Calculated properties

When La$_{2}$GeI$_{2}$ [R$\bar{3}$m, #166] is calculated with HSE06, the theoretical least direct gap is 0.73 eV.
We ran r2SCAN+rVV10 on CsP2 [Cmcm] and found that its energy of formation is -0.49 eV per atom.
We ran PBEsol on matlockite (PbFCl) and found that its bulk modulus is 58 GPa.
When eulytine (Bi$_{4}$Si$_{3}$O$_{12}$) is calculated with r²SCAN, the density is 6.74 g/cm³, the energy above competing phases is -24 meV/atom and the cohesive energy is 5.19 eV/atom. Measurements on it find a density of 6.6 g/cm³ (eulytite, 298 K, specific gravity).
When HfO$_{2}$ [P4$_{2}$/nmc, #137] (gap: HSE06, wavelength: 589, thickness: 500) is calculated with r2SCAN with independent particles and HSE06's gap, where absorption reaches 1 per μm (remark: by direct transitions alone, 0.09 eV above the indirect gap), the photon energy at which absorption reaches 1 per μm is 6.46 eV.
We ran r²SCAN on SnTiOF$_{4}$ [P4, #75] and found that its density is 3.99 g/cm³, its energy above competing phases is 58 meV/atom and its cohesive energy is 5.06 eV/atom.
When InTeI [P2$_{1}$/c, #14] is calculated with rev-vdW-DF2, the volume is 38.9 Å³ per atom. In experiments on it, the volume is 38.96 Å³/atom (diffraction).
We ran PET-OMAD-S (machine-learned potential) on wurtzite CdTe and found that its lowest optical phonon at the zone centre (negative if imaginary) is 27.23 cm⁻¹.
When cubic perovskite SrCsF$_{3}$ is calculated with HSE06, the theoretical least direct gap is 8.31 eV, the density is 4.19 g/cm³ and the energy above competing phases is 6 meV/atom.
We ran PET-OMAD-S (machine-learned potential) on BeTe [F-43m] (at 2 GPa) and found that its longitudinal speed of sound in a polycrystal is 4.751 km/s, its transverse speed of sound in a polycrystal is 2.741 km/s and its elastic Debye temperature is 326.1 K.
When CrCaSiO$_{5}$ [C2/c, #15] is calculated with r²SCAN, the density is 3.78 g/cm³ and the cohesive energy is 5.92 eV/atom.
We ran r2SCAN+rVV10 on Sr$_{4}$OI$_{6}$ [P6$_{3}$mc, #186] and found that its energy of formation is -2.19 eV per atom.
We ran r²SCAN on CuCl2 [I-42d] and found that its energy above competing phases is 93 meV/atom.
When NbFeMnO$_{6}$ [R3, #146] is calculated with r2SCANh, the net moment is 0.22 μB per atom.
We ran PET-OMAD-S (machine-learned potential) on rock-salt KH and found that its bulk modulus is 14 GPa. Measurements on it find a bulk modulus of 15.6 GPa (powder, high-pressure X-ray diffraction).
When SnSi$_{3}$ [Fmm2, #42] ((001) in-plane biaxial strain of +1%) is calculated with revTPSS (remark: doubtful: the gap is so narrow that the bands may be crossed or inverted), the theoretical band gap is 0.11 eV.